Calculated properties

Within r2SCAN+rVV10, Rb3Cu2Cl7 (Ccce, orthorhombic) is found to have a mean atomic volume of 25.8 Å³/atom. In experiments on it, the volume is 26.95 Å³/atom (diffraction). Within WC, ZrTe (zirconium monotelluride) (P-6m2, hexagonal) is found to have a DOS within ~0.2 eV of E_F of 0.167 states/eV per atom.